Calculated properties

[r²SCAN] HfZrNi2Cu2Al2 (space group P-4m2): avg. Bader vol. (Hf) = 13.2 Å³, avg. Bader vol. (Zr) = 13.3 Å³, avg. Bader vol. (Ni) = 17.6 Å³, avg. Bader vol. (Cu) = 16.2 Å³, avg. Bader vol. (Al) = 10.1 Å³
[PET-OMAD-S (machine-learned potential)] O6Pb3Sn (space group #148), As_Sn center, 1-in-4 replacement: substitution energy E_sub = 1.50 eV
[BEEF-vdW] Hf2CS MAX phase (space group P63/mmc), -3% biaxial strain in the (0001) plane, other dimensions held: electronic DOS in a window of about ±0.2 eV centered on the Fermi energy = 0.167 states/eV per atom, strain-induced change in total energy = 36.91 meV/atom, direction-averaged in-plane stress σ_ip (positive for tension) = -14.06 GPa
[a hybrid's calculation of manganese's light (HSE06 ΔSCF on r2SCAN+U's structure, scaled to measurement)] Ca3O12Te2Zn3 (space group #230): Mn²⁺ photoluminescence (PL) energy = 2.216 eV
[r2SCAN+rVV10] rhombohedral perovskite AlBiO3: B_0 = 144 GPa
[r²SCAN] BaH9Os (space group #194): average Bader charge of Ba = 1.42 e, average Bader charge of Os = 0.75 e, average Bader charge of H = -0.24 e
[r2SCAN+U] Ge2VO6 (space group P42/mnm), temperature: 300: four-phonon contribution to the total scattering rate of heat-carrying phonons at 300 K (BTE, r2SCAN+U) = 2.7 %, r2SCAN+U BTE phonon MFP at 50% thermal conductivity accumulation at 300 K = 68.7 nm, Δκ_lat/κ_lat on full isotopic enrichment of every element (r2SCAN+U, 300 K) = 3.7 %
[r²SCAN] BGe2Mn6 (space group #189), dilute Ag dopant (remark: it replaces Mn): solution enthalpy at the solid solubility limit = 1.22 eV, misfit volume ΔV = 6.3 Å³ per solute atom
[r²SCAN] BaN2O2Si2 (space group #36): ion-clamped dielectric constant = 3.59, ionic permittivity = 15.6, real part of the refractive index = 1.89, birefringence Δn = 0.049, electronic zero-frequency reflectivity R(0) = 0.096, optical polarizability = 10.3 Å³ per formula unit
[r²SCAN] AsCdCeO (space group #129): CBM effective mass = 1.50 m₀
[r²SCAN] AlIr3Sc2 (space group #194): hyperbolic spectral bandwidth Δ(ħω) = 0.00 eV, mean imaginary dielectric constant ε₂ due to interband transitions at wavelengths of 800 to 2500 nm = 48
[r2SCAN with spin–orbit coupling] FSiSr (space group #166): r²SCAN bandgap including SOC = 0.52 eV
[rVV10] TaS2 (space group R-3m), In substituting for Ta, 8.33% In (remark: doubtful: the cells may differ in a second way, such as a distortion that only some of them made, so their differences needn't come from the stated change): electronic DOS in a window of about ±0.4 eV centered on the Fermi energy = 0.339 states/eV per atom
[HSE06 with spin–orbit coupling] SrCl2·2H2O (space group #15), conduction electrons: thermoelectric power at 600 K and a carrier density of 1e+18 cm⁻³ = -465 uV/K, thermoelectric power at 600 K and a carrier density of 1e+19 cm⁻³ = -270 uV/K, thermoelectric power at 600 K and a carrier density of 1e+20 cm⁻³ = -104 uV/K
[GGA-PBEsol] CuGaSn (space group P4/nmm): electronic DOS in a window of about ±0.2 eV centered on the Fermi energy = 0.369 states/eV per atom, direction-averaged Drude plasma frequency = 7.787 eV, free-carrier plasma energy in the ab plane = 8.149 eV, Drude plasma frequency for light polarized along c = 7.008 eV, ⟨ρλ⟩ (orientational average) = 9.445 10⁻¹⁶ Ω m², ρλ perpendicular to the c-axis = 8.611 10⁻¹⁶ Ω m²
[r²SCAN] AlMnPt6 (space group #123): worst-axis resistivity scaling figure of merit ρ_0 × λ = 8.64 ×10⁻¹⁶ Ω m², transport spin polarisation = 17 %